Simulation summary

crystal  symmetry  case  functional  result  experiment
TiPbO3  P4mm  under biaxial strain of +2.25% in the (001) plane  GW (G0W0 from PBEsol)  theoretical band gap 3.37 eV  -
sphalerite (ZnS)  -  under biaxial strain of -3% in the (001) plane  optB88-vdW  mean electron effective mass 0.17 m_e  unstrained ZnS (F-43m): electron mass = 0.2 m_e (infrared cyclotron resonance in pulsed fields)
MoNi3  Pmmn  -  PBE  formation energy -0.10 eV/atom  -
AgPd2Mg  I4/mmm  -  r2SCAN  density 9.03 g/cm³; energy above competing phases 9 meV/atom; cohesive energy 3.63 eV/atom; states at Fermi level 0.24 per eV per atom  -